First ionisation energy
- lutetium: 5.43 eV
- hafnium: 6.83 eV
- tantalum: 7.55 eV
- tungsten: 7.86 eV
- rhenium: 7.83 eV
- osmium: 8.44 eV